Calculated properties

[HSE06 hybrid DFT] AlB2Ga2N5 in No. 44, [010]–[001] shear strain: +1.8%: computed band-gap energy = 4.2 eV
[HSE06 hybrid DFT] ordered Cs0.5K0.5FeI4 in No. 12: computed band-gap energy = 2.2 eV
[r2SCAN+rVV10] Hg2SiTe4 in No. 82: computed band-gap energy = 0.9 eV
[WC] ordered Zr0.5Ti0.5O2 in No. 26: computed band-gap energy = 2.8 eV; vs measured: Zr0.5Ti0.5O2 (alloy, Pbcn): band gap = 3.65 eV (diffuse reflectance at room temperature)